C12H8CoN2O6 [#15] by r2SCAN+rVV10 => energy above the convex hull 314 meV atom⁻¹, cohesive energy (E_coh) 5.25 eV per atom, crystal density 1.97 g/cm3
LaBiO4 [#15] by r2SCAN => energy above the convex hull 18 meV atom⁻¹, cohesive energy (E_coh) 5.09 eV per atom, crystal density 7.67 g/cm3, energy of formation including the spin-orbit interaction -2.081 eV per atom
ErCu(TeO3)2Br [#14] by r2SCAN+U (remark: 4f levels left out) => energy above the convex hull 0.0 meV atom⁻¹, crystal density 5.95 g/cm3, total mag. moment w/o 4f contribution 0.00 μB per formula unit
KBC4O8 [Cmcm] by r2SCAN => energy above the convex hull 77 meV atom⁻¹, cohesive energy (E_coh) 5.84 eV per atom, crystal density 2.03 g/cm3
ordered Ga0.875Al0.125P [#216] by r2SCAN => energy above the convex hull 2 meV atom⁻¹, cohesive energy (E_coh) 3.71 eV per atom, crystal density 3.90 g/cm3
Tm2O3 (thulium sesquioxide) [#206] by r2SCAN (remark: 4f levels left out) => energy above the convex hull 0.0 meV atom⁻¹, crystal density 9.15 g/cm3; vs expt.: density = 8.77 g/cm³ (cubic)
Na2AgSnBr5 [#36] by r2SCAN+rVV10 => energy above the convex hull 68 meV atom⁻¹, cohesive energy (E_coh) 2.92 eV per atom, crystal density 4.22 g/cm3, energy of formation including the spin-orbit interaction -1.099 eV per atom
NaAgTc2O8 [#164] by r2SCAN => energy above the convex hull 40 meV atom⁻¹, cohesive energy (E_coh) 4.73 eV per atom, crystal density 3.76 g/cm3
FePS [P21/c] by r2SCAN => energy above the convex hull 37 meV atom⁻¹, cohesive energy (E_coh) 4.13 eV per atom, crystal density 5.06 g/cm3; vs expt.: density = 4.84 g/cm³ (arsenopyrite type, 298 K, X-ray density)
C12H36Br2P4Tc [#121] by r2SCAN+rVV10 => energy above the convex hull 39 meV atom⁻¹, cohesive energy (E_coh) 3.89 eV per atom, crystal density 1.78 g/cm3
MoTe2 (molybdenum(IV) telluride) [#64] by r2SCAN+rVV10 => energy above the convex hull 12 meV atom⁻¹, cohesive energy (E_coh) 3.96 eV per atom, crystal density 7.39 g/cm3, energy of formation including the spin-orbit interaction -0.286 eV per atom; vs expt.: MoTe2 (P21/m): formation enthalpy = -84 kJ/mol (powder, 298.15 K, quoted from O'Hare and Hope); MoTe2 (P63/mmc): cohesive energy = 4.05 eV per atom (heats of formation); MoTe2 (hexagonal, P63/mmc): density = 7.7 g/cm³ (298 K)
La2CuTiS5 [#36] by r2SCAN => energy above the convex hull 14 meV atom⁻¹, cohesive energy (E_coh) 5.38 eV per atom, crystal density 4.91 g/cm3
α-cristobalite-type beryllium difluoride by r2SCAN => energy above the convex hull 6 meV atom⁻¹, cohesive energy (E_coh) 5.35 eV per atom, crystal density 2.23 g/cm3; vs expt.: BeF2 (amorphous): density = 1.986 g/cm³ (298 K); BeF2 (phase not stated): cohesive energy = 5.13 eV per atom (heats of formation)
C16H18O6 [#2] by r2SCAN+rVV10 => energy above the convex hull 178 meV atom⁻¹, cohesive energy (E_coh) 4.91 eV per atom, crystal density 1.48 g/cm3
Cs2KV3F12 [P-1] by r2SCAN+U => energy above the convex hull 0.0 meV atom⁻¹, crystal density 3.76 g/cm3
NbTeI3 [#13] by r2SCAN+rVV10 => energy above the convex hull 0.0 meV atom⁻¹, cohesive energy (E_coh) 3.28 eV per atom, crystal density 5.59 g/cm3, energy of formation including the spin-orbit interaction -0.543 eV per atom
Al2Ge2O7 [#14] by r2SCAN => energy above the convex hull 73 meV atom⁻¹, cohesive energy (E_coh) 5.60 eV per atom, crystal density 4.14 g/cm3
LaGaOS2 [#57] by r2SCAN => energy above the convex hull 13 meV atom⁻¹, cohesive energy (E_coh) 5.26 eV per atom, crystal density 5.16 g/cm3
VO2 (vanadium(IV) oxide) [#15] by r2SCAN+U => energy above the convex hull 66 meV atom⁻¹, crystal density 4.06 g/cm3; vs expt.: VO2 (P21/c): density = 4.65 g/cm³
C14H14N4O4Zn [#9] by r2SCAN+rVV10 => energy above the convex hull 191 meV atom⁻¹, cohesive energy (E_coh) 4.96 eV per atom, crystal density 1.63 g/cm3
YNp2O6 [#2] by r2SCAN+U => energy above the convex hull 19 meV atom⁻¹, crystal density 9.35 g/cm3
Na2MgScF7 [Imma] by r2SCAN => energy above the convex hull 10 meV atom⁻¹, cohesive energy (E_coh) 4.97 eV per atom, crystal density 2.90 g/cm3
C13H22O5 [#2] by r2SCAN+rVV10 => energy above the convex hull 144 meV atom⁻¹, cohesive energy (E_coh) 4.50 eV per atom, crystal density 1.39 g/cm3
Na6PdP2 [R-3m] by r2SCAN => energy above the convex hull 4 meV atom⁻¹, cohesive energy (E_coh) 2.39 eV per atom, crystal density 2.64 g/cm3
SrCoCmSbO6 [#8] by r2SCAN+U => energy above the convex hull 8 meV atom⁻¹, crystal density 8.03 g/cm3, total magnetization 0.00 μB per formula unit, energy of formation including the spin-orbit interaction -2.473 eV per atom
C8H6ClI [#1] by r2SCAN+rVV10 => energy above the convex hull 210 meV atom⁻¹, cohesive energy (E_coh) 4.87 eV per atom, crystal density 2.19 g/cm3, energy of formation including the spin-orbit interaction 0.031 eV per atom
RaGeN2 [#64] by r2SCAN => energy above the convex hull 0.0 meV atom⁻¹, cohesive energy (E_coh) 4.32 eV per atom, crystal density 7.76 g/cm3, energy of formation including the spin-orbit interaction -0.593 eV per atom
C14H14Mn2NO8P [#2] by r2SCAN+rVV10 => energy above the convex hull 367 meV atom⁻¹, cohesive energy (E_coh) 4.90 eV per atom, crystal density 1.76 g/cm3
K3B6O10Br [R3m] by r2SCAN => energy above the convex hull 0.0 meV atom⁻¹, cohesive energy (E_coh) 6.01 eV per atom, crystal density 2.68 g/cm3
AgMg2InSe4 [#121] by r2SCAN+rVV10 => energy above the convex hull 17 meV atom⁻¹, cohesive energy (E_coh) 3.50 eV per atom, crystal density 4.55 g/cm3
Pr2MoB2O9 [#2] by r2SCAN (remark: 4f levels left out) => energy above the convex hull 0.0 meV atom⁻¹, crystal density 4.99 g/cm3
Tl2InPaF8 [I-4m2] by r2SCAN => energy above the convex hull 47 meV atom⁻¹, cohesive energy (E_coh) 4.67 eV per atom, crystal density 6.53 g/cm3, energy of formation including the spin-orbit interaction -2.979 eV per atom